Simulation summary

When YAgTe2 (No. 156) (evaluated at temperature T = 300 K) is calculated with r²SCAN+rVV10, the lattice component of thermal conductivity (κl) is 0.93 W m-1 K-1, the isotope-pure lattice thermal conductivity (LTC) is 0.94 W m-1 K-1, the lattice thermal conductivity at a grain size of 100 nm is 0.68 W m-1 K-1, the thermal diffusivity due to phonons is 0.72 mm²/s, the isochoric heat capacity Cv is 1.29 MJ/(m³ K) and the heat-capacity-weighted anharmonic phonon linewidth as a percentage of frequency is 6.0.
We ran r²SCAN+rVV10 on MgCd4Te5 (No. 160) (evaluated at temperature T = 300 K) and found that its κ_lat (a axis) is 4.4 W m-1 K-1, its κph ∥ b is 4.4 W m-1 K-1 and its κL,c is 3.6 W m-1 K-1.
When Sc2Ti2O7 (No. 12) (evaluated at temperature T = 600 K) is calculated with r2SCAN meta-GGA, the lattice component of thermal conductivity (κl) is 3.6 W m-1 K-1, the isotope-pure lattice thermal conductivity (LTC) is 3.6 W m-1 K-1, the lattice thermal conductivity at a grain size of 100 nm is 3.0 W m-1 K-1, the thermal diffusivity due to phonons is 1.2 mm²/s, the isochoric heat capacity Cv is 2.90 MJ/(m³ K) and the heat-capacity-weighted anharmonic phonon linewidth as a percentage of frequency is 6.7.
When CuRhSnS4 (No. 74) (evaluated at temperature T = 300 K) is calculated with r2SCAN meta-GGA, the κ_lat (a axis) is 7.9 W m-1 K-1, the κph ∥ b is 7.3 W m-1 K-1 and the κL,c is 7.3 W m-1 K-1.
We ran r2SCAN meta-GGA on ScAsO3 (No. 160) (evaluated at temperature T = 600 K) and found that its lattice component of thermal conductivity (κl) is 5.5 W m-1 K-1, its isotope-pure lattice thermal conductivity (LTC) is 5.5 W m-1 K-1, its lattice thermal conductivity at a grain size of 100 nm is 3.6 W m-1 K-1, its thermal diffusivity due to phonons is 2.1 mm²/s, its isochoric heat capacity Cv is 2.64 MJ/(m³ K) and its heat-capacity-weighted anharmonic phonon linewidth as a percentage of frequency is 4.6.
When In7GeIrO8 (No. 216) (evaluated at temperature T = 300 K) is calculated with r2SCAN meta-GGA, the lattice component of thermal conductivity (κl) is 5.5 W m-1 K-1, the isotope-pure lattice thermal conductivity (LTC) is 5.5 W m-1 K-1, the lattice thermal conductivity at a grain size of 100 nm is 3.0 W m-1 K-1, the thermal diffusivity due to phonons is 2.5 mm²/s, the isochoric heat capacity Cv is 2.25 MJ/(m³ K) and the heat-capacity-weighted anharmonic phonon linewidth as a percentage of frequency is 3.5.
When Sr2FeF7 (No. 14) (evaluated at temperature T = 300 K) is calculated with r²SCAN+U, the lattice component of thermal conductivity (κl) is 1.6 W m-1 K-1, the isotope-pure lattice thermal conductivity (LTC) is 1.6 W m-1 K-1, the lattice thermal conductivity at a grain size of 100 nm is 1.5 W m-1 K-1, the thermal diffusivity due to phonons is 0.61 mm²/s, the isochoric heat capacity Cv is 2.72 MJ/(m³ K) and the heat-capacity-weighted anharmonic phonon linewidth as a percentage of frequency is 5.6.
We ran r2SCAN meta-GGA on Ruddlesden-Popper Ba2ZrO4 (No. 139) (evaluated at temperature T = 300 K) and found that its lattice component of thermal conductivity (κl) is 3.7 W m-1 K-1, its isotope-pure lattice thermal conductivity (LTC) is 3.7 W m-1 K-1, its lattice thermal conductivity at a grain size of 100 nm is 2.8 W m-1 K-1, its thermal diffusivity due to phonons is 1.7 mm²/s, its isochoric heat capacity Cv is 2.10 MJ/(m³ K) and its heat-capacity-weighted anharmonic phonon linewidth as a percentage of frequency is 4.5.
We ran r2SCAN meta-GGA on KCuSe (No. 194) (evaluated at temperature T = 300 K) and found that its κ_lat (a axis) is 3.5 W m-1 K-1, its κph ∥ b is 3.5 W m-1 K-1 and its κL,c is 1.5 W m-1 K-1.
We ran r²SCAN+U on Sr2MnMoO6 (No. 14) (evaluated at temperature T = 300 K) and found that its lattice component of thermal conductivity (κl) is 2.5 W m-1 K-1, its isotope-pure lattice thermal conductivity (LTC) is 2.5 W m-1 K-1, its lattice thermal conductivity at a grain size of 100 nm is 2.0 W m-1 K-1, its thermal diffusivity due to phonons is 0.95 mm²/s, its isochoric heat capacity Cv is 2.63 MJ/(m³ K) and its heat-capacity-weighted anharmonic phonon linewidth as a percentage of frequency is 4.0.
When Mn3B7O13F (No. 161) (evaluated at temperature T = 600 K) is calculated with r²SCAN+U, the lattice component of thermal conductivity (κl) is 4.8 W m-1 K-1, the isotope-pure lattice thermal conductivity (LTC) is 4.9 W m-1 K-1, the lattice thermal conductivity at a grain size of 100 nm is 3.6 W m-1 K-1, the thermal diffusivity due to phonons is 1.4 mm²/s, the isochoric heat capacity Cv is 3.52 MJ/(m³ K) and the heat-capacity-weighted anharmonic phonon linewidth as a percentage of frequency is 2.0.
When Ba5CaTe6 (No. 12) (evaluated at temperature T = 600 K) is calculated with r²SCAN+rVV10, the κ_lat (a axis) is 1.8 W m-1 K-1, the κph ∥ b is 1.7 W m-1 K-1 and the κL,c is 1.8 W m-1 K-1.
When Ba4Fe2S4I5 (No. 87) (evaluated at temperature T = 300 K) is calculated with r²SCAN+rVV10, the lattice component of thermal conductivity (κl) is 0.93 W m-1 K-1, the isotope-pure lattice thermal conductivity (LTC) is 0.93 W m-1 K-1, the lattice thermal conductivity at a grain size of 100 nm is 0.81 W m-1 K-1, the thermal diffusivity due to phonons is 0.77 mm²/s, the isochoric heat capacity Cv is 1.21 MJ/(m³ K) and the heat-capacity-weighted anharmonic phonon linewidth as a percentage of frequency is 2.2.
We ran r²SCAN+rVV10 on CuC4N2H4Cl2 (No. 12) (evaluated at temperature T = 300 K) and found that its lattice component of thermal conductivity (κl) is 2.1 W m-1 K-1, its lattice thermal conductivity at a grain size of 100 nm is 1.8 W m-1 K-1, its thermal diffusivity due to phonons is 1.2 mm²/s and its isochoric heat capacity Cv is 1.76 MJ/(m³ K).
We ran r2SCAN meta-GGA on Ca3YRhO6 (No. 167) (evaluated at temperature T = 600 K) and found that its κ_lat (a axis) is 1.6 W m-1 K-1, its κph ∥ b is 1.6 W m-1 K-1 and its κL,c is 3.0 W m-1 K-1.
When gamma-gallium selenide (evaluated at temperature T = 600 K) is calculated with r²SCAN+rVV10, the κ_lat (a axis) is 11 W m-1 K-1, the κph ∥ b is 11 W m-1 K-1 and the κL,c is 0.91 W m-1 K-1.
We ran r²SCAN+U+rVV10 on trivanadium heptoxide (No. 59) (evaluated at temperature T = 600 K) and found that its κ_lat (a axis) is 5.5 W m-1 K-1, its κph ∥ b is 4.0 W m-1 K-1 and its κL,c is 2.2 W m-1 K-1.
We ran r²SCAN+rVV10 on AgInGeTe4 (No. 82) (evaluated at temperature T = 600 K) and found that its lattice component of thermal conductivity (κl) is 1.1 W m-1 K-1, its isotope-pure lattice thermal conductivity (LTC) is 1.1 W m-1 K-1, its lattice thermal conductivity at a grain size of 100 nm is 0.79 W m-1 K-1, its thermal diffusivity due to phonons is 0.83 mm²/s, its isochoric heat capacity Cv is 1.28 MJ/(m³ K) and its heat-capacity-weighted anharmonic phonon linewidth as a percentage of frequency is 4.0.
We ran r2SCAN meta-GGA on AgCuCdSiSe4 (I-4) (at 300 K) and found that its κ_lat (a axis) is 1.2 W m-1 K-1, its κph ∥ b is 1.2 W m-1 K-1 and its κL,c is 0.99 W m-1 K-1.
When Zr3Ni3Sb4 (No. 220) (evaluated at temperature T = 300 K) is calculated with r2SCAN meta-GGA, the lattice component of thermal conductivity (κl) is 3.9 W m-1 K-1, the isotope-pure lattice thermal conductivity (LTC) is 4.1 W m-1 K-1, the lattice thermal conductivity at a grain size of 100 nm is 2.8 W m-1 K-1, the thermal diffusivity due to phonons is 1.8 mm²/s, the isochoric heat capacity Cv is 2.09 MJ/(m³ K) and the heat-capacity-weighted anharmonic phonon linewidth as a percentage of frequency is 0.75. Experiment gives it a thermal conductivity of 4.3 W/(m K) (polycrystal, 295 K, measured total thermal conductivity).
We ran r²SCAN+rVV10 on Nb4SiTe4 (Pbam) (at 300 K) (remark: metallic, and in good metals electrons carry most of the heat; the lattice part leaves out scattering by electrons, so may be too high) and found that its lattice component of thermal conductivity (κl) is 7.6 W m-1 K-1, its isotope-pure lattice thermal conductivity (LTC) is 8.3 W m-1 K-1, its lattice thermal conductivity at a grain size of 100 nm is 3.9 W m-1 K-1, its thermal diffusivity due to phonons is 5.2 mm²/s, its isochoric heat capacity Cv is 1.46 MJ/(m³ K) and its heat-capacity-weighted anharmonic phonon linewidth as a percentage of frequency is 0.97. When Nb4SiTe4 (Pbam) is measured, the thermal conductivity is 1.1 W/(m K) (polycrystal, 295 K, four-contact method).
When FeAu3O6 (No. 12) (evaluated at temperature T = 300 K) is calculated with r²SCAN+U, the lattice component of thermal conductivity (κl) is 17 W m-1 K-1, the isotope-pure lattice thermal conductivity (LTC) is 17 W m-1 K-1, the lattice thermal conductivity at a grain size of 100 nm is 10 W m-1 K-1, the thermal diffusivity due to phonons is 7.1 mm²/s, the isochoric heat capacity Cv is 2.43 MJ/(m³ K) and the heat-capacity-weighted anharmonic phonon linewidth as a percentage of frequency is 1.0.
When La5O2NS4 (No. 12) (evaluated at temperature T = 600 K) is calculated with r2SCAN meta-GGA, the lattice component of thermal conductivity (κl) is 1.6 W m-1 K-1, the isotope-pure lattice thermal conductivity (LTC) is 1.6 W m-1 K-1, the lattice thermal conductivity at a grain size of 100 nm is 1.3 W m-1 K-1, the thermal diffusivity due to phonons is 0.88 mm²/s, the isochoric heat capacity Cv is 1.82 MJ/(m³ K) and the heat-capacity-weighted anharmonic phonon linewidth as a percentage of frequency is 5.0.
We ran r2SCAN meta-GGA on V9S8 (No. 1) (evaluated at temperature T = 600 K) and found that its κ_lat (a axis) is 4.4 W m-1 K-1, its κph ∥ b is 3.2 W m-1 K-1 and its κL,c is 4.4 W m-1 K-1.
We ran r2SCAN meta-GGA on CeTi2O6 (No. 15) (evaluated at temperature T = 300 K) and found that its κ_lat (a axis) is 2.5 W m-1 K-1, its κph ∥ b is 2.8 W m-1 K-1 and its κL,c is 4.1 W m-1 K-1.
We ran r2SCAN meta-GGA on CdGeAsP (No. 9) (evaluated at temperature T = 600 K) and found that its κ_lat (a axis) is 3.8 W m-1 K-1, its κph ∥ b is 3.5 W m-1 K-1 and its κL,c is 3.8 W m-1 K-1.
When LiPdAlF6 (P-31c) (at 600 K) is calculated with r2SCAN meta-GGA, the κ_lat (a axis) is 3.2 W m-1 K-1, the κph ∥ b is 3.2 W m-1 K-1 and the κL,c is 3.1 W m-1 K-1.
When cobalt hexafluorosilicate (No. 148) (evaluated at temperature T = 600 K) is calculated with r²SCAN+U, the lattice component of thermal conductivity (κl) is 3.0 W m-1 K-1, the isotope-pure lattice thermal conductivity (LTC) is 3.0 W m-1 K-1, the lattice thermal conductivity at a grain size of 100 nm is 2.6 W m-1 K-1, the thermal diffusivity due to phonons is 0.86 mm²/s, the isochoric heat capacity Cv is 3.42 MJ/(m³ K) and the heat-capacity-weighted anharmonic phonon linewidth as a percentage of frequency is 4.8.